Measured properties

compound, source, cell volume V [Å³]
"LaPd3 (ordered Cu3Au type, Pm-3m, 4 atoms per cell)", experimental, 75.85
"BaNi2As2O8 (R-3, hexagonal axes, Z = 3, diffraction)", experimental, 500
"ZnF2 (P42/mnm, Z = 2)", experimental, 69.61
"Ce3SnN (Pm-3m, Z = 1, X-ray powder diffraction)", experimental, 125.8